Calculated properties

[DFT (r2SCAN)] AlB2-type NbB2 (space group P6/mmm), -1% biaxial strain in the (11-20) plane: lowest optical phonon at the zone centre (negative if imaginary) = 426.6 cm⁻¹, electron-phonon coupling constant λ = 0.768, electrons' mean free path at 300 K = 7.378 nm; vs experiment: unstrained NbB2 (P6/mmm): electron–phonon coupling constant = 0.36 (polycrystal, by McMillan's formula, McMillan formula from calorimetric Tc and Debye temperature)
[SevenNet-l3i5+D3(BJ) (machine-learned potential)] Rb₂PtSi₂ (space group P-3m1, #164): lowest optical phonon at the zone centre (negative if imaginary) = -120.4 cm⁻¹
[modified Tersoff (force field)] 2H-Si, +1.5% shear strain between [1-100] and [11-20]: lowest optical phonon at the zone centre (negative if imaginary) = 183.5 cm⁻¹
[PET-OMat-S+D3(BJ) (machine-learned potential)] YInN₂ (space group R-3m, #166): lowest optical phonon at the zone centre (negative if imaginary) = 85.09 cm⁻¹
[PBE+rVV10L] CaF2-type PtAl₂, +3% biaxial strain in the (110) plane: lowest optical phonon at the zone centre (negative if imaginary) = 213.8 cm⁻¹
[DFT-PBE] 4H-Cu: lowest optical phonon at the zone centre (negative if imaginary) = 72.41 cm⁻¹
[DFT-PBE] CdBeSSe (space group P3m1, #156): lowest optical phonon at the zone centre (negative if imaginary) = 76.92 cm⁻¹
[PET-OMat-S (machine-learned potential)] Zr₂CSi (space group R-3m, #166): lowest optical phonon at the zone centre (negative if imaginary) = 153.4 cm⁻¹